First-principles data

LaV0.75Pd0.25O3 [P2_1/c], chemically disordered alloy by HSE06 -> calculated energy band gap 0.66 eV
MgZrNb2O8 [P2] by HSE06 -> calculated energy band gap 4.87 eV
Tl2YbCl4 [I4/mmm] by HSE06 -> calculated energy band gap 2.00 eV
ordered InP0.6As0.4 [I-4m2] by HSE06 -> calculated energy band gap 0.94 eV [experiment: InP0.6As0.4 (alloy, F-43m): band gap 0.93 eV (film, 4 K, photoluminescence)]
geikielite (magnesium metatitanate), geometry: r2SCAN by r2SCAN0 -> calculated energy band gap 6.39 eV [experiment: band gap 3.7 eV (geikielite)]
C20H12AgN3O3 [P-1] by HSE06 -> calculated energy band gap 2.87 eV
Al3Se4 [R-3m] by r2SCAN+rVV10 -> calculated energy band gap 0.00 eV
NbCoP [Pnma], (100)-oriented surface, 6.1-Å-thick slab by HSE06 -> calculated energy band gap 0.00 eV
MgCoCl4 [P2/m] by HSE06 -> calculated energy band gap 4.34 eV
KLiMoCl6 [Cc] by HSE06 -> calculated energy band gap 1.57 eV
ordered GaSe0.5S0.5 [P1] by rVV10 (remark: doubtful: it relaxed to a cell whose proportions differ from the given one's by over 8%) -> calculated energy band gap 0.61 eV
Ca3AlO [Pm-3m], uniaxially strained by -1% along [110] by HSE06 -> calculated energy band gap 0.00 eV
Sc4Ga2O [I4/mmm] by r2SCAN+rVV10 -> calculated energy band gap 0.00 eV
Tl3YPu2S6 [C2/m] by HSE06 -> calculated energy band gap 2.51 eV
HfZrN2O [I4mm], at the lattice parameters of HfTiN2O by B3PW91 -> calculated energy band gap 3.10 eV
Sc4Ir2Zn [R-3m] by PBEsol -> calculated energy band gap 0.00 eV
YMnF5 [C2/c] by HSE06 -> calculated energy band gap 5.51 eV
ordered Ga0.625Al0.375P [Amm2] by PBEsol -> calculated energy band gap 1.45 eV
cubic sodium chlorate by HSE06+D3 -> calculated energy band gap 7.67 eV
Ta2VBi [P-3m1] by r2SCAN+rVV10 -> calculated energy band gap 0.00 eV
ruthenium monoboride, slab cut parallel to the (10-10) plane, around 12 angstroms thick, outermost boron swapped out for gallium by HSEsol -> calculated energy band gap 0.00 eV
Li2PdSc4Si8O24 [P-1] by HSE06 -> calculated energy band gap 3.51 eV
FrK2Ag3Sb2 [R-3m], at the lattice parameters of FrRb2Ag3Sb2 by HSE06 -> calculated energy band gap 1.72 eV
LaY7 [Fm-3m] by r²SCAN -> calculated energy band gap 0.00 eV